Simulation summary

## AgSbTe2 in R-3m
HSE06+D3 results
mean atomic volume: 26.5 A^3/atom
lab value: AgSbTe2 (P4/mmm): volume 27.91 Å³/atom (293 K, diffraction)

## Ti3O5 in C2/m
r²SCAN+rVV10 results
mean atomic volume: 11.2 A^3/atom
lab value: Ti3O5 (Cmcm): volume 10.77 Å³/atom (diffraction)

## cubic KNiCrF6 in F-43m, no. 216
DFT (r2SCAN) results
mean atomic volume: 13.3 A^3/atom

## Ge2HI in P3m1
r²SCAN+rVV10 results
mean atomic volume: 25.0 A^3/atom

## 3C-SiC in F-43m, at 5 GPa
PET-MAD-S 1.6+D3(BJ) (machine-learned potential) results
mean atomic volume: 10.0 A^3/atom
lab value: SiC (F-43m) at ambient pressure: volume 10.35 Å³/atom (diffraction)

## CsFe2Ni4Se2 in P4/mmm
DFT (PBE) results
mean atomic volume: 17.3 A^3/atom

## trigonal NaCo2O4H in P-3m1, no. 164
DFT (r2SCAN) results
mean atomic volume: 8.4 A^3/atom

## half-Heusler MgAuSn
PET-OMAD-S (machine-learned potential) results
mean atomic volume: 22.0 A^3/atom
lab value: volume 21.95 Å³/atom (diffraction)

## monoclinic Ca2PtTiO6 in P21/c, no. 14
DFT (r2SCAN) results
mean atomic volume: 11.3 A^3/atom

## trigonal BeZnSeTe in P3m1, no. 156, +1.5% equibiaxial strain in (0001)
DFT (PBEsol) results
mean atomic volume: 22.7 A^3/atom

## tetragonal GeSiC2 in P-4m2, no. 115, +1% strain applied along the [001] axis
GFN1-xTB (tight binding) results
mean atomic volume: 11.8 A^3/atom

## monoclinic LiLu2NbO6 in P21, no. 4
hybrid DFT (HSE06) results
mean atomic volume: 12.1 A^3/atom

## ε-silver vanadium oxide in C2/m, no. 12
DFT (r2SCAN) results
mean atomic volume: 12.0 A^3/atom
lab value: volume 12.13 Å³/atom (diffraction)

## tetragonal MgZn2P2 in I41/acd, no. 142
HSEsol results
mean atomic volume: 19.0 A^3/atom

## full-Heusler LuPd2Pb
DFT (PBEsol) results
mean atomic volume: 18.9 A^3/atom

## trigonal magnesium bismuthide
DFT (PBE) results
mean atomic volume: 28.6 A^3/atom

## monoclinic NaMnB2O5 in C2/c, no. 15
r²SCAN+U results
mean atomic volume: 10.5 A^3/atom

## tetragonal BaGaN in P4/nmm, no. 129
r²SCAN+rVV10 results
mean atomic volume: 21.6 A^3/atom

## orthorhombic strontium tungstate in Cmcm, no. 63
DFT (PBE) results
mean atomic volume: 17.4 A^3/atom

## indium(III) phosphide
GFN1-xTB (tight binding) results
mean atomic volume: 26.7 A^3/atom
lab value: volume 25.27 Å³/atom (diffraction)

## rhombohedral Au5Sn in R32, no. 155, +1.6% strain applied along the [0001] axis
DFT (PBEsol) results
mean atomic volume: 18.0 A^3/atom
lab value: unstrained Au5Sn (R32): volume 17.88 Å³/atom (diffraction)

## trigonal Nb3SeBr7 in P3m1, no. 156
DFT (r2SCAN) results
mean atomic volume: 27.2 A^3/atom

## B1 zirconium mononitride
MS2 results
mean atomic volume: 11.9 A^3/atom
lab value: volume 11.99 Å³/atom (diffraction)

## monoclinic BaBe(PO4)F in Cc, no. 9
DFT (r2SCAN) results
mean atomic volume: 12.4 A^3/atom
lab value: BaBe(PO4)F (P1): volume 12.49 Å³/atom (diffraction)